Reported measurements

Task: give the experimental result for Ag3AuTe2 (petzite, cubic, I4132, 48 atoms per cell, 298 K).
Answer: unit cell volume 1120 Å³

Q: What unit cell volume has been measured for NdB2Rh3 (P6/mmm, Z = 1, polycrystal, powder X-ray diffraction)?
A: 80 Å³.